P4/nmm PbClF(001) with a Fm-3m LaTe(100) overlayer
functional: r2SCAN+rVV10
remark: this method failed a lab check: work of separation
work of interfacial separation: 0.438 J m⁻²

KNa2AsS4 [I-42m], neutral As vacancy, 32-atom cell, from the pure elements
functional: SevenNet-l3i5 (machine-learned potential)
formation enthalpy: 3.8 eV

defect chalcopyrite manganese thiogallate, (001) biaxial strain, ε_∥ = +3%, ε_⊥ = 0
functional: r2SCAN+rVV10
computed VBM–CBM gap: 2.1 eV
experiment: unstrained MnGa2S4 (I-4): band gap = 3.75 eV (single crystal, along c, spectroscopic ellipsometry)

BeHg4Se5TeZn [Cm]
functional: GGA-PBEsol
transverse elastic wave velocity in the polycrystal: 1.592 km/s
elastic Debye temperature θ_D: 179.4 K

Cu2Ni5Sn [I4/mmm]
functional: r²SCAN
total spin mag. moment incl. SO coupling: 0.35 μB per formula unit

ordered La3Ga0.5Al0.5 [I4/mmm]
functional: r²SCAN
magnetic moment per atom: 0.0 μB/atom

Cs7O6Ta [Ibam]
functional: r2SCAN+rVV10
computed VBM–CBM gap: 2.0 eV

AlRu6Ta5 [Immm]
functional: r²SCAN
intensity reflection coefficient at 450 nm: 54 %
intensity reflection coefficient at 550 nm: 53 %
intensity reflection coefficient at 633 nm: 55 %
intensity reflection coefficient at 650 nm: 55 %